Computed values

CsCl-type MgY, +2.4% uniaxial strain along [110], other dimensions held | r²SCAN | lowest Γ-point phonon frequency excluding acoustic modes (imaginary reported as negative) 213.3 cm^-1 | e-ph coupling constant 0.392 | mean free path of electrons at 300 K 4.164 nm
Ca3Mg5Si4O16 [Pm] | DD-r²SCANH | calculated band gap 8.65 eV
3R-NbSe2 [R3m] | optB86b-vdW | volume per atom 21.9 Å³ per atom; vs experiment: volume 21.62 Å³/atom (diffraction)
RaPdH3 [I4/mmm] | r²SCAN | volume per atom 14.6 Å³ per atom
Ba4AsNTe [I4mm], element: Ba | PBEsol, harmonic | lowest ω_opt(Γ) (PBEsol, negative if imaginary) -23 cm^-1 | PBEsol wavenumber of the highest mode at q = 0 with no LO-TO correction 372 cm^-1 | min ωph(q) over cell-doubling q (PBEsol, < 0 if imaginary) -22 cm^-1 | PBEsol frequency of the most unstable phonon mode (negative, or 0 if no mode is unstable) -23 cm^-1 | maximum lattice vibrational frequency at the PBEsol level 397 cm^-1
CeAsTe [Pnma] | r²SCAN | highest magnetic moment on any atom 0.98 μ_B | saturation magnetic polarisation Js 0.14 T | Fermi-level spin polarization magnitude 71 % | energy of the lowest non-ferromagnetic order relative to the ferromagnetic state 3 meV per magnetic atom
CsCuO2 [Cmcm] | HSE06 | ΔHf -0.94 eV/atom
Cd4Hg2SSe5 [P3m1], +1.6% biaxial strain in the (11-20) plane, other dimensions held | PBE | calculated band gap 0.00 eV
antifluorite K2S | PBEsol | calculated minimum vertical band gap 2.563 eV
InBN2 [P3m1] | HSEsol | calculated band gap 1.89 eV
K2PdS2 [Immm] | HSEsol | volume per atom 23.4 Å³ per atom
UTeO6 [R-3] | r²SCAN | ΔHf -2.10 eV/atom
Mo3Sb4Te2S6 [P-6m2] | PBEsol | volume per atom 21.9 Å³ per atom
Cs2SrH2F2 [I4/mmm] | r²SCAN | volume per atom 25.3 Å³ per atom
ZrSeS2 [Pm] | r²SCAN+rVV10 | ΔHf -1.38 eV/atom
TlAsTe2 [R-3m] | r²SCAN+rVV10 | lowest optic-mode frequency ω_opt,min 37 cm^-1 | highest zone-centre vibrational frequency including the LO shift 174 cm^-1